First-principles data

| Compound | Symmetry | System | Method | Remark | Result | experiment |
|---|---|---|---|---|---|---|
| Ba2Pt4In3Ge | P-4m2, no. 115 | - | DFT-r2SCAN | - | energy above hull (E_hull) 61 meV/atom; atomisation energy per atom 4.56 eV per atom; N(E_F) 0.48 per eV per atom; γ_bare 11.4 mJ/(mol K²); volumetric mass density 10.32 g/cm^3; energy of formation including the spin-orbit interaction -0.734 eV per atom | - |
| Mg2RhAg | P4/mmm, no. 123 | - | DFT-r2SCAN | - | energy above hull (E_hull) 0.0 meV/atom; atomisation energy per atom 3.32 eV per atom; N(E_F) 0.30 per eV per atom; γ_bare 2.88 mJ/(mol K²); volumetric mass density 6.61 g/cm^3 | - |
| Ba2MgSn6 | P-3m1, no. 164 | - | DFT-r2SCAN | - | energy above hull (E_hull) 35 meV/atom; atomisation energy per atom 3.29 eV per atom; N(E_F) 0.40 per eV per atom; γ_bare 8.46 mJ/(mol K²); volumetric mass density 6.13 g/cm^3; energy of formation including the spin-orbit interaction -0.474 eV per atom | - |
| RuZn3 | I4/mmm | - | DFT-r2SCAN | - | S_vib(50 K) 10.0 J/(mol K); S_vib(100 K) 41.6 J/(mol K); S_vib(200 K) 96.0 J/(mol K); S_vib(298 K) 132.8 J/(mol K); S_vib(600 K) 200.4 J/(mol K); S_vib(1000 K) 251.2 J/(mol K) | - |
| CoNi14In | Amm2, no. 38 | - | DFT-r2SCAN | - | energy above hull (E_hull) 93 meV/atom; atomisation energy per atom 4.46 eV per atom; N(E_F) 1.18 per eV per atom; γ_bare 44.6 mJ/(mol K²); volumetric mass density 9.30 g/cm^3 | - |
| Tl2SbSe3 | C2/m | - | r²SCAN+rVV10 | - | energy above hull (E_hull) 21 meV/atom; atomisation energy per atom 2.96 eV per atom; N(E_F) 0.03 per eV per atom; γ_bare 0.42 mJ/(mol K²); volumetric mass density 7.61 g/cm^3; energy of formation including the spin-orbit interaction -0.323 eV per atom | - |
| amorphous W58Ta37Y5 | - | - | DFT-r2SCAN | a learned potential made the glass; some cells are partly ordered | phonon entropy S_ph (T = 300 K) 4.74 k_B per atom; ZPE 24.2 meV/atom | - |
| Y2RhCuGa4 | Amm2, no. 38 | - | DFT-r2SCAN | - | energy above hull (E_hull) 9 meV/atom; atomisation energy per atom 4.34 eV per atom; N(E_F) 0.38 per eV per atom; γ_bare 7.12 mJ/(mol K²); volumetric mass density 7.26 g/cm^3 | - |
| FeRh2Al8 | - | (001) film, ~11 Å thick, indexed on the ordered crystal's axes, outermost Al replaced by Si | PBEsol+DMFT | - | γ 25.93 mJ/(mol K²) | - |
| CaY15O24 | C2, no. 5 | - | DFT-r2SCAN | - | energy above hull (E_hull) 31 meV/atom; atomisation energy per atom 7.06 eV per atom; N(E_F) 0.35 per eV per atom; γ_bare 32.4 mJ/(mol K²); volumetric mass density 4.87 g/cm^3 | - |
| glassy Al2O3-HfO2 (molar ratio 40.8:59.2) | - | - | r²SCAN+rVV10 | a learned potential made the glass | phonon entropy S_ph (T = 300 K) 1.95 k_B per atom; ZPE 80.3 meV/atom | - |
| MgSb | Pbca, no. 61 | - | r²SCAN+rVV10 | - | S_vib(50 K) 11.4 J/(mol K); S_vib(100 K) 29.0 J/(mol K); S_vib(200 K) 56.4 J/(mol K); S_vib(298 K) 74.6 J/(mol K); S_vib(600 K) 108.4 J/(mol K); S_vib(1000 K) 133.8 J/(mol K) | - |
| Rh2PtIn3 | P-3m1, no. 164 | - | DFT-r2SCAN | - | energy above hull (E_hull) 71 meV/atom; atomisation energy per atom 4.44 eV per atom; N(E_F) 0.50 per eV per atom; γ_bare 7.02 mJ/(mol K²); volumetric mass density 12.23 g/cm^3; energy of formation including the spin-orbit interaction -0.467 eV per atom | - |
| crystalline Cu2Al3 | - | - | DFT-r2SCAN | - | volume change on formation from the elements 2.93 %; enthalpy of formation from the elements -93.0 kJ/mol; energy above the convex hull of competing phases -0.90 kJ/mol; E 168 GPa; inverse volume compressibility 118 GPa; polycrystalline shear modulus 67 GPa | - |
| 2H-niobium(IV) sulfide (NbS2) | - | - | PBEsol+DMFT | - | γ 7.725 mJ/(mol K²) | Sommerfeld coefficient 18.39 mJ/(mol K²) (below 10 K, from the heat capacity, on a polycrystal) |
| MgNiAs | R-3m, no. 166 | - | DFT-r2SCAN | - | energy above hull (E_hull) 31 meV/atom; atomisation energy per atom 3.57 eV per atom; N(E_F) 0.44 per eV per atom; γ_bare 3.12 mJ/(mol K²); volumetric mass density 5.63 g/cm^3 | - |
| BaNiGe | P4/nmm, no. 129 | - | PBEsol+DMFT | - | γ 5.430 mJ/(mol K²) | - |
| TaMn12 | Fmm2, no. 42 | - | DFT-r2SCAN | - | energy above hull (E_hull) 138 meV/atom; atomisation energy per atom 3.47 eV per atom; N(E_F) 0.63 per eV per atom; γ_bare 19.4 mJ/(mol K²); volumetric mass density 7.77 g/cm^3; energy of formation including the spin-orbit interaction 0.118 eV per atom | - |
| Ba4GaSn | P-1, no. 2 | - | DFT-r2SCAN | - | energy above hull (E_hull) 54 meV/atom; atomisation energy per atom 2.87 eV per atom; N(E_F) 0.34 per eV per atom; γ_bare 4.86 mJ/(mol K²); volumetric mass density 4.51 g/cm^3; energy of formation including the spin-orbit interaction -0.499 eV per atom | - |
| Co3PdNi4 | C2/m, no. 12 | - | PBEsol+DMFT | - | γ 182.24 mJ/(mol K²) | - |
| Hf4PtGa3 | Pmm2 | - | DFT-r2SCAN | - | energy above hull (E_hull) 45 meV/atom; atomisation energy per atom 5.67 eV per atom; N(E_F) 0.50 per eV per atom; γ_bare 9.44 mJ/(mol K²); volumetric mass density 12.43 g/cm^3; energy of formation including the spin-orbit interaction -0.717 eV per atom | - |
| BaMgCuAs2 | I-4m2, no. 119 | - | DFT-r2SCAN | - | energy above hull (E_hull) 75 meV/atom; atomisation energy per atom 3.49 eV per atom; N(E_F) 0.47 per eV per atom; γ_bare 5.60 mJ/(mol K²); volumetric mass density 5.40 g/cm^3 | - |
| Sc6SiSe5 | C2/m, no. 12 | - | DFT-r2SCAN | - | energy above hull (E_hull) 0.0 meV/atom; atomisation energy per atom 5.16 eV per atom; N(E_F) 0.50 per eV per atom; γ_bare 14.3 mJ/(mol K²); volumetric mass density 4.67 g/cm^3 | - |
| Y2IrPdC | P4/mmm, no. 123 | - | DFT-r2SCAN | - | energy above hull (E_hull) 13 meV/atom; atomisation energy per atom 6.17 eV per atom; N(E_F) 0.37 per eV per atom; γ_bare 4.40 mJ/(mol K²); volumetric mass density 8.59 g/cm^3; energy of formation including the spin-orbit interaction -0.752 eV per atom | - |